TaTiSi (Cmcm, no. 63)
functional: PBEsol
bulk modulus: 186 GPa

Li2Pt3Ga (P-3m1, no. 164)
functional: r2SCAN
bulk modulus: 154 GPa

La3CO2 (P-3m1, no. 164)
functional: r2SCAN
bulk modulus: 104 GPa

YPt2Zn2 (I4/mmm, no. 139)
functional: r2SCAN
bulk modulus: 128 GPa

Li4Be3O5 (Imm2, no. 44)
functional: r2SCAN
bulk modulus: 142 GPa

rock-salt CdTe (Fm-3m, no. 225)
functional: r2SCAN+rVV10
bulk modulus: 57 GPa
experiment: bulk modulus 68.7 GPa (6-coordinate, high-pressure phase)

RbNa2As (Pmmn, no. 59)
functional: r2SCAN+rVV10
bulk modulus: 16 GPa

schneiderhöhnite (Fe4As5O13)
functional: r2SCAN+U
bulk modulus: 50 GPa

BeHg2Zn2Se5 (R3m, no. 160)
functional: PBEsol
bulk modulus: 59 GPa

V4WC4O (R-3m, no. 166)
functional: PET-MAD-S 1.6 (machine-learned potential)
bulk modulus: 265 GPa

Sc2Ga (P6_3/mmc, no. 194)
functional: r2SCAN
bulk modulus: 77 GPa

fluorite CdF2 (Fm-3m, no. 225)
functional: PET-OMAD, Reuss's bound at 300 K, on a structure that the potential relaxed and DFT didn't
bulk modulus: 100 GPa
experiment: bulk modulus 106 GPa

Ti8CuAg3 (P4/mmm, no. 123)
functional: r2SCAN
bulk modulus: 124 GPa

Mn4Al2B4PoO12 (I-42m)
functional: r2SCAN+U
bulk modulus: 143 GPa

CaY2Pd (P4/mmm, no. 123)
functional: PBEsol
bulk modulus: 44 GPa

CaBi2SnO6 (R3, no. 146)
functional: r2SCAN
bulk modulus: 78 GPa

CuInTeS (I2_12_12_1, no. 24)
functional: r2SCAN+rVV10
bulk modulus: 62 GPa

LaPdCu (P-6m2, no. 187)
functional: r2SCAN
bulk modulus: 82 GPa

CdIn4As4Se (R3m)
functional: r2SCAN+rVV10
bulk modulus: 59 GPa

TiRh5Ni2 (I4/mmm, no. 139)
functional: PET-OMat-S (machine-learned potential)
bulk modulus: 214 GPa

LuZrPd2Sb2 (P-3m1)
functional: PBEsol
bulk modulus: 109 GPa

La2CoHfO6 (P21/c)
functional: r2SCAN+U
bulk modulus: 159 GPa

phenacite (Be2SiO4)
functional: PET-OMat, Reuss's bound at 300 K, on a structure that the potential relaxed and DFT didn't
bulk modulus: 169 GPa
experiment: bulk modulus 201 GPa (high-pressure X-ray diffraction)

Ga18Al17Ge2As35 (P1, no. 1)
functional: r2SCAN
bulk modulus: 74 GPa

CsLiMg2Te3 (P222_1, no. 17)
functional: r2SCAN+rVV10
bulk modulus: 24 GPa

CuMg4O5 (I4/mmm)
functional: r2SCAN
bulk modulus: 173 GPa

Sr2Pd2Pt (Immm, no. 71)
functional: r2SCAN
bulk modulus: 75 GPa

ordered Ta0.4Nb0.6 (Fmmm, no. 69)
functional: r2SCAN
bulk modulus: 185 GPa

K2Mg(CO3)2 (R-3m, no. 166)
functional: r2SCAN, Reuss's bound, as under hydrostatic pressure
bulk modulus: 55 GPa
experiment: bulk modulus 57 GPa (single crystal, synchrotron single-crystal XRD in a diamond-anvil cell)

Ti12Rh8Au5 (I4/mmm, no. 139)
functional: r2SCAN
bulk modulus: 173 GPa

LiNbCl6 (R-3)
functional: PBEsol
bulk modulus: 14 GPa

Mn6AlP4 (P-6m2)
functional: r2SCAN
bulk modulus: 114 GPa